Calculated properties

r²SCAN+rVV10 gives NaTl₂PaTe₄ in P2/m a me* (2° from [101]) of 4.2 m0, an electron effective mass along the b axis of 5.0 m0 and a me* (7° from [10−1]) of 38 m0.
r²SCAN+rVV10 gives Ba₂CaAl₂P₄ in C2/m a Ba root mean square displacement (1D RMSD) at 0 K of 0.041 Å, a Ca root mean square displacement (1D RMSD) at 0 K of 0.051 Å, an Al root mean square displacement (1D RMSD) at 0 K of 0.052 Å and a P root mean square displacement (1D RMSD) at 0 K of 0.051 Å.
GGA-PBEsol gives hcp Co (-1% uniaxial deformation along [1-100]) a V/N of 10.3 Å³/atom. Experimentally, unstrained Co (P63/mmc) has a volume of 11.08 Å³/atom (diffraction).
r²SCAN+U+rVV10 gives MnGaIBr₄ in P-1 a zz component of the Mn electric-field-gradient tensor in its principal axis system of 3.12 ×10²¹ V/m², a Mn quadrupolar asymmetry parameter ηQ of 0.90, a magnitude of e²qQ/h at the Mn site of 24.9 MHz, a highest NQR transition frequency for Mn of 6.69 MHz, a zz component of the Ga electric-field-gradient tensor in its principal axis system of 2.97 ×10²¹ V/m² and a Ga quadrupolar asymmetry parameter ηQ of 0.35.
rVV10 gives Y₂O₂IBr in C2/m a harmonic mean of the directional hole effective masses of 0.791 m0, a maximum phonon frequency at Γ (simulation cell) of 494.4 cm-1 and a mixing enthalpy with respect to R-3m YOBr and R-3m YOI of -2.838 meV/atom.
GGA-PBEsol predicts that BaZn₂Ge₂ in Fmmm (remark: doubtful: it relaxed to a cell whose proportions differ from the given one's by over 8%) has a formation energy per atom of -0.43 eV/atom.
r²SCAN+U predicts that Ca₅FeO₆ in C2/m has a mean atoms-in-molecules (AIM) charge on Ca of 1.52 e, a mean atoms-in-molecules (AIM) charge on Fe of 1.37 e and a mean atoms-in-molecules (AIM) charge on O of -1.50 e.
r²SCAN + spin-orbit coupling predicts that electron carriers in Sr₂Sn₃O₈ in C2/m has a maximum S²σ/τ at 300 K of 2.5 ×10¹⁰ W/(m K² s), a maximum S²σ/τ at 600 K of 7.0 ×10¹⁰ W/(m K² s) and a maximum S²σ/τ at 900 K of 13 ×10¹⁰ W/(m K² s).
r²SCAN gives RuO(PO₄) in C2/c an average on-site harmonic force constant for ruthenium of 579 N/m, an average on-site harmonic force constant for phosphorus of 879 N/m and an average on-site harmonic force constant for oxygen of 325 N/m.
r²SCAN predicts that La₂Pt₄ZnSi₃ in P-4m2 has a DOS at EF with SOC of 0.48 per eV per atom and a cohesive energy with SOC of 5.49 eV/atom.
r²SCAN predicts that BaSrPd₂In₄ in Amm2 has an In 5p orbital occupancy per atom of 2.3 and an In 5p-band center vs. EF (occupied states) of -2.46 eV.
HSEsol predicts that Bi12GeO20 in I23 has a calculated min. direct gap of 3.94 eV, a calculated band gap with SOC of 3.25 eV, a ρ of 9.42 g/cm³ and a signed distance to the hull of all other phases (positive above) of -16 meV/atom. Measurements on Bi12GeO20 (I23) find a band gap of 3.25 eV (optical) and a density of 9230 kg/m³, or 9.23 g/cm³ (cubic, single crystal).
r²SCAN gives CoSF in P2/m an effective mass of electrons of 1.30 m0.
r²SCAN predicts that a Bi–S defect pair (Bi_{Si}–S_{Si}) in diamond cubic Si has an E(+/0) - E_VBM of 0.70 eV.
r²SCAN + spin-orbit coupling predicts that RhPdPt₄ in Fddd has a magnetization due to electron spin of 0.34 T.
r²SCAN+rVV10 predicts that C₆H₅N₅ in Cc has a formation energy relative to the convex hull of 271 meV/atom, an E_coh per atom of 5.03 eV/atom and a ρ of 1.63 g/cm³.
HSEsol gives InI₃ in R-3 a magnetic moment of 0.00 μB/atom.
r²SCAN gives SrMg₂S₃ in P-3m1 an effective mass of electrons of 0.50 m0.
HSE06 + spin-orbit coupling predicts that electron carriers in rock-salt PbTe in Fm-3m has a Seebeck coefficient S at T = 900 K and doping concentration 1e+18 cm⁻³ of -30 uV/K, a Seebeck coefficient S at T = 900 K and doping concentration 1e+19 cm⁻³ of -130 uV/K and a Seebeck coefficient S at T = 900 K and doping concentration 1e+20 cm⁻³ of -123 uV/K.
r²SCAN+rVV10 gives MgGe₂Br₆ in C2/m a formation energy relative to the convex hull of 14 meV/atom, an E_coh per atom of 3.02 eV/atom and a ρ of 4.21 g/cm³.
r²SCAN+rVV10 predicts that C₂₆H₂₈Cl₂CuN₄Se₄ in P-1 has a mean atoms-in-molecules (AIM) charge on N of -1.31 e, a mean atoms-in-molecules (AIM) charge on H of 0.07 e, a mean atoms-in-molecules (AIM) charge on Cu of 1.00 e, a mean atoms-in-molecules (AIM) charge on C of 0.11 e, a mean atoms-in-molecules (AIM) charge on Se of 0.19 e and a mean atoms-in-molecules (AIM) charge on Cl of -0.66 e.
r²SCAN predicts that Y₂ScS₃ in P-3m1 has an Y 4d orbital occupancy per atom of 2.2, a Sc 3d orbital occupancy per atom of 2.0, a Sc 3d-band center vs. EF (occupied states) of -3.40 eV, a S 3p orbital occupancy per atom of 4.7 and a S 3p-band center vs. EF (occupied states) of -5.61 eV.
HSE predicts that Pt_Ni substitutional defect at the interface between NiGe(001) and Ge(001) (1.03×10¹⁴ cm⁻²) (remark: the Fermi level reaches a band edge; an idealized interface; the same calculation in r2SCAN failed its lab check) has a ΦBn of 0.72 eV and a φB,p of 0.02 eV.
r²SCAN gives Nb2RhAu in P4/mmm an imaginary part of the interband dielectric function at 0.5 eV of 85, an imaginary part of the interband dielectric function at 0.75 eV of 53, an imaginary part of the interband dielectric function at 1 eV of 52, an imaginary part of the interband dielectric function at 1.25 eV of 39, an imaginary part of the interband dielectric function at 1.5 eV of 34 and an imaginary part of the interband dielectric function at 2 eV of 27.
r²SCAN predicts that Sc₅Pt₉Ge₇ in P-6 has a mean atoms-in-molecules (AIM) charge on Sc of 1.66 e, a mean atoms-in-molecules (AIM) charge on Pt of -1.01 e and a mean atoms-in-molecules (AIM) charge on Ge of 0.12 e.
HSE06 + spin-orbit coupling predicts that electron carriers in CrN₂ in P-6m2 has a maximum S²σ/τ at 300 K of 7.0 ×10¹⁰ W/(m K² s), a maximum S²σ/τ at 600 K of 21 ×10¹⁰ W/(m K² s) and a maximum S²σ/τ at 900 K of 43 ×10¹⁰ W/(m K² s).
r²SCAN predicts that Sr₃Cu₂Al₉ in Immm has an imaginary part of the interband dielectric function at 3 eV of 15 and an imaginary part of the interband dielectric function at 5 eV of 4.4.
r²SCAN+rVV10 predicts that TlPb2LaSe4 in P2/m has a formation energy relative to the convex hull of 46 meV/atom, an E_coh per atom of 4.06 eV/atom, a ρ of 7.47 g/cm³ and a formation energy with SOC of -1.039 eV/atom.
r²SCAN predicts that Zr₈N₅ in P-4m2 has a formation energy per atom of -1.53 eV/atom.
TASK predicts that a freestanding sheet of VSe₂H (2L, parallel, top-layer Se over bottom-layer V) has an electron affinity χ of 4.14 eV.
r²SCAN predicts that La₂MgGa in P4/mmm has a V/N of 29.1 Å³/atom.
r²SCAN predicts that Rh₂PdSi₂ in P4/mbm has a zz component of the Rh electric-field-gradient tensor in its principal axis system of 1.68 ×10²¹ V/m², a Rh quadrupolar asymmetry parameter ηQ of 0.08, a zz component of the Pd electric-field-gradient tensor in its principal axis system of -6.18 ×10²¹ V/m², a Pd quadrupolar asymmetry parameter ηQ of 0.00, a magnitude of e²qQ/h at the Pd site of 98.6 MHz and a highest NQR transition frequency for Pd of 29.6 MHz.